N12 predicts that BaGa3Al4 (P4/mmm) has a DOS within ~0.2 eV of EF of 0.214 states/eV per atom.
r²SCAN+rVV10 gives the rock-salt PaN(100)/CsCl-type PrHg(100) interface a work of separation of 1.85 J/m2, a shortest nearest-neighbor distance across the interface of 2.64 Å and a contact potential difference of -0.412 eV.
r2SCAN predicts that tetragonal Fe11Co5 (P4/mmm) has an orbital-resolved DOS at EF for Fe 3d (eV⁻¹ per Fe atom) of 0.33 and an orbital-resolved DOS at EF for Co 3d (eV⁻¹ per Co atom) of 0.30.
r2SCAN gives monoclinic Rb2Ga2O(BO3)2 (P2_1/c) a volume of 15.2 A^3/atom. Experiment gives it a volume of 15.22 Å³/atom (297 K, diffraction).
r²SCANh gives half-Heusler ZrPdSn an E_form of -0.93 eV atom⁻¹.
r²SCAN+rVV10 gives monoclinic SrLa3Bi4 (P2/c) an orbital-resolved DOS at EF for Sr 4d (eV⁻¹ per Sr atom) of 0.31, an orbital-resolved DOS at EF for La 5d (eV⁻¹ per La atom) of 0.22, an orbital-resolved DOS at EF for La 4f (eV⁻¹ per La atom) of 0.12, an orbital-resolved DOS at EF for Bi 6s (eV⁻¹ per Bi atom) of 0.003 and an orbital-resolved DOS at EF for Bi 6p (eV⁻¹ per Bi atom) of 0.81.
r2SCAN gives monoclinic Ti4Cu3Zn2 (C2/m) a Zn-site Vzz of -3.21 ×10²¹ V/m², an asymmetry parameter η of the Zn EFG tensor of 0.26, a magnitude of e²qQ/h at the Zn site of 9.47 MHz and a maximum zinc nuclear quadrupole resonance (NQR) frequency of 2.80 MHz.
r²SCAN+U gives monoclinic Ca2HfVO6 (C2/m) a Hf 5d electron count per atom (filled states) of 1.8, a mean energy of the filled hafnium 5d states measured from the valence band edge of -4.39 eV, a V 3d electron count per atom (filled states) of 2.9, a mean energy of the filled vanadium 3d states measured from the valence band edge of -3.61 eV, an O 2p electron count per atom (filled states) of 5.1 and a mean energy of the filled oxygen 2p states measured from the valence band edge of -3.38 eV.
r2SCAN predicts that rhombohedral LaBiO3 (R-3) has a ΔE(VB1–VB2) of 0.17 eV.
r²SCAN+rVV10 gives rhombohedral GaGeSe (R-3m) an elastic stiffness constant C11 of 114 GPa, an elastic stiffness constant C12 of 31.4 GPa, an elastic stiffness constant C13 of 13.4 GPa, an elastic stiffness constant C33 of 44.7 GPa, an elastic stiffness constant C44 of 13.1 GPa and an elastic stiffness constant C14 of -1.1 GPa.
PET-OMat-S (machine-learned potential) gives tetragonal WCu2Al (P4/mmm) a G_Hill of 82.61 GPa, an isotropic Young's modulus in the Voigt–Reuss–Hill (VRH) scheme of 213.6 GPa, a C11 of 286.5 GPa, a C12 of 114.2 GPa, a C13 of 146.1 GPa and a C33 of 186.5 GPa.
HSE06 gives N on O's site next to Zr on Sc's site in cubic Sc2O3 (Ia-3) (remark: N_O–Zr_Sc(+5) has rearranged away from the named sites; N_O–Zr_Sc(+5) may not be converged) a binding energy (N_O^{4+} + Zr_Sc^{+} -> (N_O-Zr_Sc)^{5+}, positive means attraction) of -1.20 eV.